Simulation summary

L12 CrPt3 by DFT (LDA) -> density of states within about 0.4 eV of the Fermi level 1.063 states/eV per atom, spin polarisation near the Fermi level 59.76 %, largest spin moment on one atom 2.551 μB, magnetocrystalline anisotropy (positive for an easy axis) 0.000 meV/atom, magnetocrystalline anisotropy per volume (positive for an easy axis) 0.000 MJ/m³, orbital moment of the most magnetic element 0.103 μB; vs expt.: ordered moment = 2.88 μB (for Cr, polarized neutron diffraction)
Sn3C3Pb2 (No. 160) by DFT-HSE06 -> density of states within about 0.4 eV of the Fermi level 0.250 states/eV per atom